- Eu2TeO2 (I4/mmm, Z = 2, powder X-ray diffraction): volume of the unit cell (experimental) 198.5 Å³, or 19.85 Å³ per atom
- BiSe (nevskite, P-3m1, Z = 6): volume of the unit cell (experimental) 345 Å³, or 28.75 Å³ per atom